Computed values

Calculations on Ag$_2$SeS (Cm, #8) with r2SCAN (remark: elastically unstable) yield a C$_{46}$ of -12.9 GPa.

With r2SCAN+rVV10 with HSE06 band edges, we obtain for a Co-on-Cu substitution (Co$_\text{Cu}$) in BaYCuSe$_3$ (Cmcm, #63) (growth conditions most conducive to defect formation) (remark: further charges may be stable) a defect formation energy at the valence band maximum (q = +1) of -0.63 eV and a defect formation energy at the valence band maximum (q = 0) of 0.27 eV.

With r2SCAN+rVV10 shifted to the HSE06 gap, we obtain for C$_{24}$H$_{18}$N$_6$ (P-1, #2) a calculated absorption onset relative to the band gap of 0.04 eV, a direct-transition absorption onset at α = 10 × 10⁴ cm⁻¹ of 0.58 eV and a photovoltaic efficiency limit of a 0.5 μm film from direct optical transitions of 12.4 %.

With r2SCAN+rVV10, we obtain for C$_{24}$H$_{32}$Br$_6$N$_4$Pb (P-1, #2) an E above hull of 131 meV per atom, a crystal binding energy relative to isolated atoms of 4.55 eV atom⁻¹, a mass density of 2.45 g/cm3 and a formation energy with SOC of -0.204 eV atom⁻¹.

With r2SCAN+rVV10, we obtain for amorphous B34Y30Si19Al17 oxynitride with 5% N (remark: a learned potential made the glass) a longitudinal sound speed c$_L$ of 5.92 km s⁻¹ and a shear wave speed of 3.19 km s⁻¹.

Calculations on GdNiAl$_2$ (Cmcm, #63) with r2SCAN yield a principal EFG component V$_{zz}$ at the Gd site of -14.6 ×10²¹ V/m², an asymmetry parameter of the electric field gradient at Gd of 0.95, a size of the Gd NMR quadrupolar coupling C$_Q$ of 450 MHz, a highest Gd NQR frequency of 256 MHz, a principal EFG component V$_{zz}$ at the Ni site of 2.42 ×10²¹ V/m² and an asymmetry parameter of the electric field gradient at Ni of 0.97.

With r2SCAN+rVV10, we obtain for C8H10N6O5 (P21) an electron effective mass of 22.00 m_e.

Calculations on SnSbO4 (I41md) with r2SCAN yield a Sn 5s partial density of states at the Fermi level per eV per Sn atom of 0.026, a Sn 5p partial density of states at the Fermi level per eV per Sn atom of 0.011, a Sb 5s partial density of states at the Fermi level per eV per Sb atom of 0.21, a Sb 5p partial density of states at the Fermi level per eV per Sb atom of 0.016 and an O 2p partial density of states at the Fermi level per eV per O atom of 0.069.

With r2SCAN+rVV10 shifted to the HSE06 gap, we obtain for BaB$_2$S$_4$ (R-3, #148) an ordinary refractive index at 589 nm of 2.31 and a refractive index at 589 nm for light polarized along c of 1.89.

Calculations on Sr$_3$Ta$_2$MoO$_9$ (P-3m1, #164) with r2SCAN+U (remark: has imaginary modes; without LO-TO splitting) yield a highest optical phonon frequency at Γ of 800 1/cm.

Calculations on SmPdSb (P6$_3$/mmc, #194) with r2SCAN yield an unscreened free-carrier plasma energy ħω_p of 1.88 eV, a smallest principal Drude plasma energy ħω_p of 1.26 eV, a lowest volume plasmon energy E$_p$ of 13.58 eV, a solar absorptivity of the opaque material of 51 %, a visible light transmittance of a 10 nm film of 28 % and a hyperbolic window width of 0.10 eV.

Calculations on clinopyroxene MgGeO3 (C2/c) with r2SCAN yield a root-mean-square displacement of Mg along one axis at 298 K of 0.073 Å, a root-mean-square displacement of Ge along one axis at 298 K of 0.061 Å and a root-mean-square displacement of O along one axis at 298 K of 0.075 Å.

Calculations on Zr$_2$CO (R-3m, #166) (+1% [0001] uniaxial strain, lateral dimensions fixed) with AM05 yield a DOS within ~0.2 eV of E$_F$ of 0.296 states/eV per atom, a mean Fermi velocity ⟨v$_F$⟩ of 6.673 10⁵ m/s, an E$_{strained}$ − E$_{unstrained}$ of 1.014 meV per atom and a longitudinal stress in uniaxial tension (+) or compression (−) of 3.150 GPa.

Calculations on Ba$_2$CaO$_3$ (P-3m1, #164) with HSE06 yield a calculated minimum direct band gap of 3.80 eV and a calculated E$_g$ (with SOC) of 3.64 eV.

With r2SCAN+rVV10, we obtain for SnN2S2 (C2/m) a mean atomic volume of 22 A^3/atom.

Calculations on KSbO$_3$ (Pn-3, #201) with r2SCAN yield a potassium 3p occupation number per atom of 6.0, an occupied K 3p band centre relative to the VBM of -11.39 eV, an antimony 5s occupation number per atom of 0.7, an occupied Sb 5s band centre relative to the VBM of -7.71 eV, an antimony 5p occupation number per atom of 1.1 and an occupied Sb 5p band centre relative to the VBM of -4.18 eV.

With r2SCAN+rVV10, we obtain for CsGdHgSe$_3$ (Cmcm, #63) a maximum spin moment within an atomic sphere of 6.99 Bohr magnetons and a ΔE (lowest non-altermagnetic order minus lowest altermagnetic order) of -1.1 meV per magnetic atom.

Calculations on Zr2N2Se (P63/mmc) (at 600 K) with r2SCAN yield a cubic-to-harmonic force ratio in percent at classical thermal displacements of 18, a four-phonon percentage of the total scattering rate of heat-carrying phonons of 9 and a Wigner coherence term as a percentage of total κ$_L$ of 2.

In the lab, WSe2 (P-6m2) shows an optical gap of 1.46 eV (film, 3 layers, photoluminescence). In the lab, WSe2 (P63/mmc) shows a smallest direct gap of 1.62 eV (300 K, piezoreflectance). With r2SCAN+rVV10, we obtain for WSe$_2$ (P-6m2, #187) a calculated minimum direct band gap of 1.63 eV and a calculated E$_g$ (with SOC) of 1.06 eV.

With r2SCAN, we obtain for AuTaS$_2$ (P-6m2, #187) a plasma frequency of 1.38 eV, a root-mean-square Fermi velocity of 3.87 ×10⁵ m/s, a ρλ of 104 ×10⁻¹⁶ Ω m², a minimum unscreened plasma frequency of 1.34 eV, a largest intraband plasma frequency of 1.45 eV and a product of bulk resistivity and mean free path (ρ$_{0λ}$) along the optimal axis of 103 ×10⁻¹⁶ Ω m².

With r2SCAN+U and HSE06, we obtain for Cs7Ni4F15 (P21/c) an ε$_{inf}$ of 2.33, a phonon contribution to the static permittivity of 4.20, a real part of the refractive index of 1.53, a double refraction of 0.009, a sub-bandgap reflectance of 0.043 and an electronic polarizability of 36.0 Å³ per formula unit.

Calculations on ZrNb$_3$O$_8$ (P-4m2, #115) with r2SCAN yield a mass density of 5.47 g/cm3, an energy relative to competing phases of 66 meV per atom, a crystal binding energy relative to isolated atoms of 6.94 eV atom⁻¹ and a DOS at the Fermi level of 0.15 per eV per atom.

Calculations on Ti$_2$InN MAX phase with r2SCAN with the coupling to phonons yield a r2SCAN electronic specific heat coefficient γ, including any spin-orbit correction of 7.30 mJ/(mol K²).

With r2SCAN, we obtain for Sc$_2$RuSn$_2$ (C2/m, #12) a principal EFG component V$_{zz}$ at the Ru site of 6.44 ×10²¹ V/m², an asymmetry parameter of the electric field gradient at Ru of 0.00, a size of the Ru NMR quadrupolar coupling C$_Q$ of 71.6 MHz and a highest Ru NQR frequency of 21.5 MHz.